Calculated properties

Experiment gives NaAlO2 (Pna21) a refractive index of 1.566 (at 589 nm). AK13 predicts that NaAlO2 (sodium metaaluminate) (I-42d) has an average ε∞ of 2.285, a static refractive index n(0) averaged over directions of 1.512 and a ne − no of 0.015.

DFT-r2SCAN gives BCuSSe (I212121) (T = 300 K) a frequency at 50% cumulative lattice thermal conductivity of 48 cm⁻¹ and a frequency at 90% cumulative lattice thermal conductivity of 84 cm⁻¹.

DFT-r2SCAN gives CoFe2 (Cmcm) a zz component of the Co electric-field-gradient tensor in its principal axis system of 0.26 ×10²¹ V/m², a η of the EFG at Co of 0.09, a Co quadrupolar coupling constant CQ (absolute value) of 2.62 MHz and a highest nuclear quadrupole resonance frequency of cobalt of 0.561 MHz.

DFT (LDA) predicts that InSTeY (R3m) has a conduction-band effective mass of 0.52 m₀.

r²SCAN+rVV10 shifted to the HSE06 gap gives AgCaLaSe3 (P21/m) a refractive index extrapolated to infinite wavelength of 2.59, an electronic dielectric constant of 6.68, a n(589 nm) of 2.86, a long-wavelength birefringence of 0.035, a birefringence Δn at 589 nm of 0.059 and a threshold energy for direct absorption of 1 per micrometer of 2.35 eV.

r²SCAN with spin–orbit coupling gives BaSb3 (C2/m) (remark: The undoped crystal's own electrons and holes change the coefficient by 10 μV/K or more up to 10²⁰ per cm³ at 300 K, up to 10²⁰ at 600 K and up to 10²¹ at 900 K, and the second set's often at heavier doping and lower temperature too. Those values, of which some even have their sign reversed, hang on the overlap, and on giving electrons and holes the same relaxation time. r2SCAN can close a real gap. HSE06 gives these bands no gap) an undoped Seebeck coefficient along the best-conducting direction at room temperature of 4 μV/K, an undoped Seebeck coefficient along the best-conducting direction at 600 K of 5 μV/K, an undoped Seebeck coefficient along the best-conducting direction at 900 K of 1 μV/K, a S (undoped, second-best conducting axis, 300 K) of 0 μV/K, a S (undoped, second-best conducting axis, 600 K) of -8 μV/K and a S (undoped, second-best conducting axis, 900 K) of -21 μV/K.

DFT-HSE06 predicts that AgBr4Cu2Li (I-42m) has a calculated energy gap of 2.7 eV.

Measurements on Ba5In4S7Te4 (Imm2) find a = 4.376, b = 39.11, c = 7.345 Å (293 K, diffraction, on the paper's own axes). rev-vdW-DF2 predicts that Ba5In4S7Te4 (Imm2) has a cell length a of 4.392 Å, a unit cell dimension b of 39.075 Å and a unit-cell edge length c of 7.356 Å.

DFT-r2SCAN gives Ga2Pd3Y (P63/mmc) an energy width ΔE of the hyperbolic window of 0.00 eV and an average interband dielectric loss factor ε″ over the 800–2500 nm band of 35.

DFT-r2SCAN gives a configurationally random alloy of Ag0.633Cu0.367AlO2 (R-3m) a ΔH_mix of 12.4 meV per atom, a regular-solution coefficient of the mixing energy of 0.213 eV per shared site, a crystal density of 5.90 g cm⁻³ and a V/V_Vegard − 1 of -0.1 %.

In the lab, BiNaSe2 (NaCl type, disordered cations, Fm-3m) shows a density of 6.4 g/cm³ (powder, pycnometer). r²SCAN+rVV10 gives BiNaSe2 (R-3m) an energy above hull (E_hull) of 0.0 meV per atom, an E_coh per atom of 3.13 eV per atom, a crystal density of 6.13 g cm⁻³ and an E_form (SOC) of -0.782 eV per atom.

DFT-r2SCAN gives AuMgPd6 (P4/mmm) (remark: metallic, and in good metals electrons carry most of the heat) a bulk/shear modulus ratio of 3.49, a longitudinal sound velocity vL of 4.38 km s⁻¹, a speed of sound (transverse waves) of 1.99 km s⁻¹, a mean sound speed of 2.25 km s⁻¹, a Debye temperature θD of 269 K and a glass limit of κ_lat of 0.75 W/m·K.

DFT-PBEsol predicts that V2MoO6 (P-31m) (+3.6% biaxial strain in the (0001) plane) has a net spin moment of 0.4 μB/atom.

DFT-r2SCAN gives AgCu3 (P4/mmm) a CIE 1976 lightness of 86, an a* of 3, a CIELAB b* of 8 and a CIELAB chroma C* of 8.

DFT-r2SCAN gives AgMg4Sn (C2/c) a stiffness matrix element C44 of 25.4 GPa, a stiffness matrix element C55 of 18.0 GPa, a stiffness matrix element C66 of 12.3 GPa, a stiffness matrix element C15 of 5.7 GPa, a stiffness matrix element C25 of -6.9 GPa and a stiffness matrix element C35 of -9.6 GPa.

DFT-r2SCAN gives IrP2 (iridium diphosphide) (P21/c) (T = 300 K) a lattice thermal conductivity κL of an individual 100 nm crystallite along the a axis of 14 W/m·K, a phonon thermal conductivity in the b direction inside one 100 nm grain of 18 W/m·K and a lattice thermal conductivity along the c axis within a single 100 nm grain of 17 W/m·K.